We ran GGA-PBEsol on BiY<sub>2</sub>SbS<sub>6</sub> [Pm] and found that its mean atomic volume is 23 Å^3/atom.
We ran HSE on Al<sub>3</sub>Ni<sub>4</sub>Pt<sub>2</sub>Ge<sub>3</sub> [I4/mmm] and found that its mean atomic volume is 13 Å^3/atom.
We ran r²SCAN on SnNi<sub>2</sub>Sc<sub>2</sub> [P4/mbm] and found that its mean atomic volume is 17 Å^3/atom. In experiments on SnNi2Sc2 (P4/mbm), the volume is 17.00 Å³/atom (diffraction).
We ran revPBE on C14 Cr<sub>2</sub>Ti [P6<sub>3</sub>/mmc] and found that its mean atomic volume is 14 Å^3/atom. Experimentally, it has a volume of 14.05 Å³/atom (diffraction).
When Cd<sub>3</sub>MgSe<sub>4</sub> [Cm] is calculated with PET-OMAD-S (machine-learned potential), the mean atomic volume is 28 Å^3/atom.
We ran r²SCAN on In<sub>4</sub>AuSr [Pmma] and found that its mean atomic volume is 26 Å^3/atom.
When Mo<sub>4</sub>TaNb [Cmm2] is calculated with r²SCAN, the mean atomic volume is 16 Å^3/atom.
When CdBe<sub>4</sub>Te<sub>5</sub> [I-4m2] (+0.8% uniaxial strain along [001]) is calculated with r²SCAN, the mean atomic volume is 25 Å^3/atom.
We ran r2SCAN+rVV10 on AuCsSiS<sub>3</sub> [C2/m] and found that its mean atomic volume is 28 Å^3/atom.
We ran DFT-LDA on Mn<sub>3</sub>NbTi<sub>2</sub> [P4/mmm] (-0.75% uniaxial strain along [001]) and found that its mean atomic volume is 13 Å^3/atom.
We ran r2SCAN+rVV10 on UBaTe<sub>6</sub> [P2<sub>1</sub>/c] and found that its mean atomic volume is 34 Å^3/atom.
We ran HSE on hcp Hf [P6<sub>3</sub>/mmc] (-0.5% biaxial strain in the (10-10) plane) and found that its mean atomic volume is 23 Å^3/atom. Experiment gives unstrained Hf (P63/mmc) a volume of 22.35 Å³/atom (diffraction).